DFT results

Compound & Symmetry & Functional & Remark & Result & expt. \\
\hline
LiCa4F10 & C2/m & HSE06 & - & calculated lowest direct bandgap 3.74 eV & - \\
K3Ac3ZrS8 & R-3m & HSE06 & - & calculated lowest direct bandgap 3.10 eV; calculated energy gap including spin-orbit interaction 3.04 eV; calculated smallest direct gap including spin–orbit coupling (SOC) 3.04 eV & - \\
FrMnF3 & R-3m & HSE06 & - & calculated lowest direct bandgap 4.86 eV; calculated energy gap including spin-orbit interaction 4.86 eV & - \\
LiNbO3-type gallium iron oxide & - & HSE06 & - & calculated lowest direct bandgap 3.84 eV; crystallographic density Dx 5.85 g/cc; formation energy with respect to competing phases 36 meV per atom & FeGaO3 (orthorhombic, Pna21): density 5.53 g/cm³ (single crystal, X-ray density, Ga(2-x)Fe(x)O3 with x near 1, X-ray diffraction); FeGaO3 (rhombohedral, R3c): band gap 2.26 eV (film, nanostructure, UV-vis absorption) \\
Cs2ThIBr5 & I4mm & r2SCAN+rVV10 & - & calculated lowest direct bandgap 4.00 eV; calculated energy gap including spin-orbit interaction 3.73 eV & - \\
CsAgPuBr5 & C2/c & r2SCAN+rVV10 & - & calculated lowest direct bandgap 1.03 eV & - \\
K3NaRu2O8 & C2/c & HSE06 & - & calculated lowest direct bandgap 2.59 eV & - \\
Am2TiVO6 & C2/m & HSE06 & - & calculated lowest direct bandgap 0.21 eV & - \\
MnAlO(PO4) & P21/c & HSE06 & - & calculated lowest direct bandgap 4.85 eV & - \\
Fr6BaF8 & Fm-3m & HSE06 & - & calculated lowest direct bandgap 6.29 eV; calculated energy gap including spin-orbit interaction 6.04 eV; calculated smallest direct gap including spin–orbit coupling (SOC) 6.04 eV & - \\
KFe3(HAsO4)2(AsO4)2 & C2/c & HSE06 & - & calculated lowest direct bandgap 3.92 eV & - \\
CsAg2AuS2 & C2/m & HSE06 & - & calculated lowest direct bandgap 2.99 eV; calculated energy gap including spin-orbit interaction 2.49 eV; calculated smallest direct gap including spin–orbit coupling (SOC) 2.87 eV & - \\
SrCaAl2Si2N6 & P1 & HSE06 & - & calculated lowest direct bandgap 4.64 eV; calculated energy gap including spin-orbit interaction 4.64 eV; crystallographic density Dx 3.73 g/cc; formation energy with respect to competing phases 12 meV per atom & - \\
Sr4SiP4 & P42/nmc & HSE06 & - & calculated lowest direct bandgap 1.23 eV; calculated energy gap including spin-orbit interaction 1.23 eV & - \\
2-manganese tetraphosphide & - & HSE06 & - & calculated lowest direct bandgap 1.52 eV; calculated energy gap including spin-orbit interaction 1.52 eV & MnP4 (monoclinic 8-layer (8L), C2/c): band gap 0.28 eV (single crystal, thermal gap, twice the resistivity activation energy, resistivity vs temperature) \\
TlPbBr2Cl & Cmcm & HSE06 & - & calculated lowest direct bandgap 3.51 eV; calculated energy gap including spin-orbit interaction 2.83 eV; calculated smallest direct gap including spin–orbit coupling (SOC) 2.83 eV & - \\
C12H36Br8N6O2Pd3 & P-1 & HSE06 & - & calculated lowest direct bandgap 3.04 eV; calculated energy gap including spin-orbit interaction 2.97 eV & - \\
LuPS4 (lutetium orthothiophosphate) & P-1 & HSE06 & - & calculated lowest direct bandgap 3.19 eV; calculated energy gap including spin-orbit interaction 3.03 eV & - \\
Rb2PrTmS4 & P2/m & r2SCAN+rVV10 & 4f levels left out & calculated lowest direct bandgap 2.51 eV & - \\
Ni2Cr3O12 & P21/c & HSE06 & - & calculated lowest direct bandgap 2.04 eV & - \\
MgAlSbTe & Pca21 & HSE06 & - & calculated lowest direct bandgap 2.55 eV; calculated energy gap including spin-orbit interaction 2.25 eV & - \\
Ce2(CN2)N2 & P-3m1 & HSE06 & - & calculated lowest direct bandgap 2.24 eV; calculated energy gap including spin-orbit interaction 2.13 eV & - \\
CsTmMo2O8 & P-3m1 & HSE06 & 4f levels left out & calculated lowest direct bandgap 5.56 eV & - \\
La4Zr3O12 & P1 & HSE06 & - & calculated lowest direct bandgap 5.54 eV; calculated energy gap including spin-orbit interaction 5.46 eV & - \\